Calculated properties

1. Ni15Al4Si in P4/mmm: DFT-r2SCAN average Ni Bader charge -0.58 e, average Al Bader charge 2.05 e, average Si Bader charge 0.45 e
2. dmitryivanovite (CaAl<sub>2</sub>O<sub>4</sub>): DFT-r2SCAN E<sub>form</sub> -3.3 eV atom⁻¹; vs measured: formation enthalpy -3.44 eV/atom (298 K, thermochemical tables)
3. Mg<sub>2</sub>GaSn<sub>2</sub> in No. 36: DFT-r2SCAN ρλ product along the least favorable axis 25.6 ×10⁻¹⁶ Ω m²
4. CoO2 in R-3m, sheet, 2 layers: r2SCAN+D3(BJ) cleavage energy 0.4 J m⁻²
5. Mg<sub>2</sub>CuAu<sub>8</sub> in No. 71: DFT-r2SCAN average Mg Bader charge 1.65 e, average Cu Bader charge 0.38 e, average Au Bader charge -0.46 e
6. Sr<sub>2</sub>Co<sub>2</sub>P<sub>2</sub>N in No. 12: DFT-r2SCAN (remark: The state that began with all its spins parallel has moments of quite other sizes, and lies 22 meV per spin above this order in r2SCAN, which is far less than in the model. So its spins don't follow the model, and none of these values can be relied on) Curie-Weiss temperature θ<sub>CW</sub> -586 K
7. Nb2VSe4 in C2/m, (100) surface, ending in half a plane of V over Se: DFT-r2SCAN surface relaxation Δz of the outer V atoms (relative to the slab center, outward positive) -0.38 Å
8. NiMn<sub>2</sub>N<sub>2</sub> in No. 139: DFT-r2SCAN bulk elastic modulus 178 GPa
9. 1T-PdTe<sub>2</sub>, at 300 K: r2SCAN+rVV10 median speed of the phonons responsible for heat conduction along the easiest heat-flow direction 1.4 km/s, median phonon lifetime (heat-carrying modes, κ<sub>max</sub> direction) 12 ps
10. Zn<sub>2</sub>Fe<sub>3</sub>VO<sub>8</sub> in No. 12: r2SCAN+U Bader volume averaged over Zn sites 10.8 Å^3, Bader volume averaged over Fe sites 7.5 Å^3, Bader volume averaged over V sites 7.7 Å^3, Bader volume averaged over O sites 12.3 Å^3
11. MgPt<sub>2</sub>Zn<sub>2</sub>Ga<sub>2</sub> in No. 166, neutral Mg<sub>Ga</sub> center, 28-atom cell, from the pure elements: SevenNet-l3i5 (machine-learned potential) defect formation energy -0.1 eV
12. ErI<sub>3</sub> in No. 12: DFT-HSE06 (remark: 4f levels left out) computed direct gap E<sub>g</sub>^dir 3.60 eV, computed energy gap including spin-orbit interaction 3.28 eV, computed smallest same-k valence-to-conduction gap with SOC 3.46 eV
13. CoTi<sub>2</sub>S<sub>4</sub> in No. 12: DFT-r2SCAN Ti quadrupolar coupling constant C<sub>Q</sub> (absolute value) 14.6 MHz, position of the highest-frequency peak in the titanium NQR spectrum 3.12 MHz
14. Ti<sub>3</sub>Ge in No. 82, dilute As dopant: DFT-r2SCAN (remark: it replaces Ge) ΔH<sub>sol</sub> at saturation -0.10 eV, volume change of the host lattice -1.8 Å³ per solute atom
15. Cs<sub>2</sub>LiAlH<sub>6</sub> in No. 164: DFT-r2SCAN hole eff. mass (ab plane) 3.4 m0, m<sub>h</sub>* along c 0.72 m0
16. ScNbO<sub>4</sub> in No. 30: DFT-PBEsol θ<sub>D</sub> from elastic constants 544.5 K
17. Fe<sub>10</sub>O<sub>11</sub> in No. 2: r2SCAN+U largest sphere-integrated spin magnetic moment 3.93 μ_B
18. NaNbO<sub>3</sub> in No. 160: r2SCAN+D3(BJ)-ATM mean clamped-ion dielectric constant 4.763, n<sub>∞</sub> (orientational average) 2.182, birefringence n<sub>∥</sub> − n<sub>⊥</sub> relative to the optic axis -0.089
19. InAl<sub>2</sub>N<sub>3</sub> in No. 119, +0.5% biaxial strain in the (001) plane: PBEsol on HSE06 bands + spin-orbit coupling isotropic average of the electron mobility at T = 300 K 783.1 cm2/V·s, average in-plane electron mobility at 300 K (strain plane) 743.9 cm2/V·s, cross-plane electron mobility (normal to the strained plane, 300 K) 861.6 cm2/V·s, directionally averaged hole mobility at 300 K 21.96 cm2/V·s, mean μ<sub>p</sub> within the strained plane at T = 300 K 22.73 cm2/V·s, μ<sub>h</sub> (300 K, perpendicular to the strained plane) 20.44 cm2/V·s
20. ZrSnSe<sub>4</sub> in No. 44, temperature: 300: HSE06+D3 phonon thermal conductivity in the direction of highest conductivity at 300 K from HSE06 Boltzmann transport calculations 5.82 W m⁻¹ K⁻¹, κ<sub>L</sub>,avg (300 K, isotopically pure, BTE, HSE06) 3.76 W m⁻¹ K⁻¹, four-phonon scattering fraction for heat-carrying phonons at 300 K (BTE, HSE06) 9.0 %, phonon mean free path at 50% cumulative lattice thermal conductivity at 300 K (BTE, HSE06) 28.0 nm, lattice thermal conductivity along the a axis at 300 K from the Boltzmann transport equation with HSE06 5.82 W m⁻¹ K⁻¹, phononic thermal conductivity κ<sub>ph</sub> parallel to the crystallographic b axis at 300 K from the BTE at the HSE06 level 4.02 W m⁻¹ K⁻¹
21. Ho<sub>3</sub>Pt<sub>2</sub>Ga<sub>9</sub> in No. 71: DFT-r2SCAN average imaginary part of the interband relative permittivity (800–2500 nm) 30
22. Ni<sub>4</sub>Ge<sub>5</sub>Te<sub>3</sub> in No. 2: DFT-r2SCAN bulk elastic modulus 98 GPa
23. BaSr4In2 in R-3m: DFT-r2SCAN In quadrupolar coupling constant C<sub>Q</sub> (absolute value) 3.66 MHz, position of the highest-frequency peak in the indium NQR spectrum 0.610 MHz
24. MgZnO2 in Pna21: DFT-r2SCAN effective LO phonon energy ħω_LO 77 meV